First-principles data

- Al6WO12 (aluminum tungsten oxide) in R-3: DFT-HSE06 V/N 8.8 Å3/atom
- CoSi2 (cobalt silicide) in I4/mcm: TM V/N 11.7 Å3/atom; vs lab value: CoSi2 (Fm-3m): volume 12.87 Å³/atom (diffraction)
- NaAu3ZrTe4 (sodium gold zirconium telluride) in P-42m, -3.6% (100) biaxial strain: DFT-r2SCAN V/N 29.6 Å3/atom
- Sc4ZrRh5 intermetallic in P4/mmm: r2SCAN+D3(BJ) V/N 16.5 Å3/atom
- InGa4Al2N7 (indium gallium aluminum nitride) in R3m: MACE-MPA-0 (machine-learned potential) V/N 11.9 Å3/atom
- WOCl2 in Immm: r2SCAN+U+rVV10 V/N 19.9 Å3/atom
- Au4S in P-1: r2SCAN+rVV10 V/N 19.1 Å3/atom
- chalcopyrite MgSnP2: r2SCAN+rVV10 V/N 24.8 Å3/atom